DFT results

formula  symmetry  system  theory  remark  result  experiment
GaZnY  P63mc  -  revTPSS  -  atomic volume 19 Å^3/atom  -
AgCr4SnSe8  F-43m  -  r2SCAN meta-GGA  -  rigidity modulus 21.2 GPa; E 57.4 GPa; Poisson coefficient 0.36; ρ_calc 5.55 g/cc; bulk modulus 67.0 GPa; A^U 0.45  -
Au6Pd12Zr  R-3  -  r2SCAN meta-GGA  -  bare plasma frequency ωpl 3.77 eV; √⟨v_F²⟩ 5.06 ×10⁵ m/s; interconnect figure of merit ρλ 20.0 ×10⁻¹⁶ Ω m²; minimum unscreened plasma frequency 3.11 eV; maximum Drude plasma frequency 4.82 eV; resistivity × MFP along the best axis 12.4 ×10⁻¹⁶ Ω m²  -
AuCuMgSc  F-43m  -  r2SCAN meta-GGA  -  E_form -0.5 eV/atom  -
Mo2TiSr3O9  C2  -  r2SCAN+U  -  theoretical Eg 1.1 eV  -
Ba2Ho(BO3)2Cl  P21/m  Cl vacancy  DD-RSH-CAM  4f levels left out  (+1/0) thermodynamic transition level above the valence band edge 5.56 eV; (+1/0) thermodynamic transition level below the conduction band edge 2.23 eV; (0/−1) thermodynamic transition level above the valence band edge 6.43 eV; (0/−1) thermodynamic transition level below the conduction band edge 1.36 eV  -
SrSeO4  I41/amd  -  r2SCAN shifted to the HSE06 gap  -  n∞ 1.67; high-frequency dielectric constant 2.79; 589 nm refractive index 1.69; double refraction at long wavelengths 0.058; 589 nm birefringence 0.060; Abbe coefficient 59  -
Ir  R-3m  -  r2SCAN meta-GGA  -  E_form 0.1 eV/atom  -
SrCa2WN4  Pmn21  -  r2SCAN meta-GGA  -  largest longitudinal piezoelectric stress constant 1.32 C/m2; largest longitudinal piezoelectric modulus d 47.2 pC/N; max. piezo charge constant d (shear mode) 57.5 pC/N; magnitude of the hydrostatic piezoelectric coefficient dh 14.0 pC/N; effective g33 along the optimum direction 259 mV m/N; max. coupling kt² 17.1 %  -
Mn4V3Si  R-3m  -  r2SCAN meta-GGA  -  E_form -0.3 eV/atom  -
corundum-type Ga2O3  -  Vac_Ga migration, ion charge: 3, path: the easiest  r2SCAN on a learned potential's paths  -  migration energy barrier 1.69 eV  -
C14S4F8  P21/c  -  r2SCAN+rVV10 shifted to the HSE06 gap  -  absorption threshold for vertical transitions at α = 1 μm⁻¹ 3.51 eV; theoretical blueshift of the absorption onset from the bandgap 0.32 eV; absorption threshold for vertical transitions at α = 10 μm⁻¹ 3.88 eV; direct-transition absorption coefficient α(589 nm) 0.00 per μm; ideal solar conversion efficiency of a 0.5 micron thick PV cell without phonon-assisted absorption 0.9 %  -
Na3BiAs6Se12  P-3  -  DFT (PBEsol)  -  hole effective mass mh* harmonically averaged over directions 0.652 m0  -
ZnInGaO4  Cmcm  -  r2SCAN meta-GGA  -  theoretical Eg 1.6 eV  ZnInGaO4 (R-3m): band gap 3.27 eV (powder, optical gap)
In3S4  R-3m  -  PBEsol with the coupling to phonons  -  γ 3.58 mJ/(mol K²)  -
RuMoNb2  Fm-3m  -  r2SCAN meta-GGA  -  incompressibility 241 GPa  -